Calculated properties

- NbS3Br (C2/m): r²SCAN+rVV10 nearest neighbours (S–S) 2.05 Å, nearest neighbours (Nb–S) 2.49 Å, nearest neighbours (Nb–Br) 2.68 Å
- CaFe6Al6 (Immm): r2SCAN meta-GGA (remark: metallic, and in good metals electrons carry most of the heat) bulk over shear modulus 1.43, longitudinal sound speed 6.78 km/s, transverse sound speed 4.08 km/s, mean sound speed 4.51 km/s, Debye temperature 554 K, minimum lattice thermal conductivity 1.4 W/(m K)
- YAg4Al8 (I4/mmm): r2SCAN meta-GGA reflectance (450 nm) 68 %, reflectance (550 nm) 66 %, reflectance (633 nm) 64 %, reflectance (650 nm) 64 %
- SnP3 (R-3m): r2SCAN meta-GGA volume 21 Å³ per atom [observed: volume 20.65 Å³/atom (diffraction)]
- TiNbSi2As2 (P4mm): r2SCAN meta-GGA permittivity at 633 nm (ε1) 21, permittivity at 633 nm (ε2) 18
- FeGa3 (P4_2/mnm): r²SCAN0 computed band gap 1.7 eV
- zircon LuVO4, biaxially strained by +2.4% in the (001) plane: SevenNet-0+D3(BJ) (machine-learned potential) (remark: without LO-TO splitting) highest zone-center phonon frequency 861 cm⁻¹ [observed: unstrained LuVO4 (I41/amd): highest zone-centre phonon 899 cm⁻¹ (Raman)]
- orthorhombic BaCl2(001) deposited on monoclinic In6S7(001): r²SCAN+rVV10 work of separation 0.31 J/m², shortest distance across 2.73 Å, interface dipole -0.42 eV
- ordered Mg0.5Zn0.5Pd (P4/mmm): r2SCAN meta-GGA resistivity from phonons at 300 K (in the basal plane) 4.949 μΩ cm, resistivity from phonons at 300 K (along c) 3.096 μΩ cm, electron-phonon coupling constant λ 0.167, electrons' mean free path at 300 K 31.57 nm
- Ca2Sr2IrO6 (R-3c), randomly substituted solid solution: r2SCAN meta-GGA mean nearest neighbour distances (Ca–O) 2.52 Å, mean nearest neighbour distances (Sr–O) 2.58 Å
- Co3Pt (Cmmm): r2SCAN meta-GGA net magnetic moment 1.6 μB per atom
- La6Ge2SiTe3 (C2/m): r²SCAN+rVV10 interband ε2 (3 eV) 9.7, interband ε2 (5 eV) 9.4
- CaInN (P4/nmm): HSE06 hybrid DFT computed band gap 0.0 eV
- Pd6SbTe2 (I4mm), -1% biaxial strain in the (001) plane: PBEsol+DMFT largest lasting moment of a d shell in the paramagnet 0.033 μB, largest instantaneous moment of a d shell 0.719 μB, mass enhancement of the quasiparticles 1.040
- CuSiAsS (R3m): r2SCAN meta-GGA rms displacement along one axis at 0 K (Cu) 0.051 Å, rms displacement along one axis at 0 K (Si) 0.048 Å, rms displacement along one axis at 0 K (As) 0.039 Å, rms displacement along one axis at 0 K (S) 0.049 Å
- Pt(001) on In2O3(0001) (corundum structure): r²SCAN+rVV10 spacing 1.20 Å